OFR2 run on perovskite GdTiO3 (remark: doubtful) finished: net moment = 1.20 μB/atom; vs expt.: saturation moment per atom = 1.216 μB (single crystal, 5 K, vibrating-sample magnetometry at 9 T)
r²SCAN run on Zr4MnZn3 in P4/mmm finished: net moment = 0.22 μB/atom
r²SCAN run on Sc2Co3Zn in R-3m finished: net moment = 0.64 μB/atom
r²SCAN run on Y3Ge in P4_2/n finished: net moment = 0.00 μB/atom